Compound & Symmetry & Case & observed & Method & Remark & Result \\
\hline
amorphous In0.18Ge0.37Se0.45 & - & - & - & r2SCAN+rVV10 & a learned potential made the glass & density 5.231 g/cm³; Young's modulus 35.329 GPa; mean coordination 3.347; mean bond length 2.589 Å; formation energy -0.232 eV/atom \\
IrCuZnGa & - & slab model of the (100) surface, ≈10 Å thick, Cu → Au substitution at the outermost Cu sites & - & GGA-PBEsol & doubtful & density of states within about 0.2 eV of the Fermi level 0.417 states/eV per atom \\
C9H11Br2NO2 & P-1 & - & - & r2SCAN+rVV10 & - & formation energy -0.20 eV per atom \\
Ti3Ir2NiAl3 & P-62m & - & - & DFT-LDA & - & formation energy -0.82 eV per atom \\
ordered SrHf0.5Ti0.5O3 & P21/c & - & - & DD-r2SCANH with spin-orbit coupling & - & excess of the least direct gap over the band gap by DD-r2SCANH 0.02 eV \\
Rb2CoPt2Se4 & C2/m & - & - & r2SCAN+rVV10 & - & energy above hull 48 meV/atom; cohesive energy 4.02 eV/atom; density 6.59 g/cm³; formation energy with spin-orbit coupling -0.703 eV/atom \\
Os2B3 & P63/mmc & - & bulk modulus 396 GPa (equation of state) & r²SCAN & - & bulk modulus 356 GPa \\
Sc3Ru2Co & Cmmm & - & - & OFR2 & doubtful: it includes the strain energy of another functional's geometry & formation energy -0.46 eV per atom \\
GaPSe4 & I-4 & at 600 K & - & r2SCAN+rVV10 & - & lattice thermal conductivity (a) 1.4 W/(m K); lattice thermal conductivity (b) 1.4 W/(m K); lattice thermal conductivity (c) 2.1 W/(m K) \\
Ba2LaPuO6 & P21/c & - & - & r2SCAN shifted to the HSE06 gap & - & refractive index at long wavelengths 2.01; electronic permittivity 4.02; refractive index at 589 nm 2.05; birefringence at long wavelengths 0.015; birefringence at 589 nm 0.016; Abbe number 33 \\
KMgCl3 & Pm-3m & - & KMgCl3 (phase not stated): density 2.2 g/cm³ & r2SCAN+rVV10 & - & density 2.34 g/cm³; energy above competing phases 24 meV/atom; cohesive energy 3.60 eV/atom \\
BaCuIrO5 & C2/c & - & - & r2SCAN+U & - & sizes of spin moments (with spin-orbit coupling, Cu) 0.57 μB; sizes of spin moments (with spin-orbit coupling, Ir) 0.89 μB \\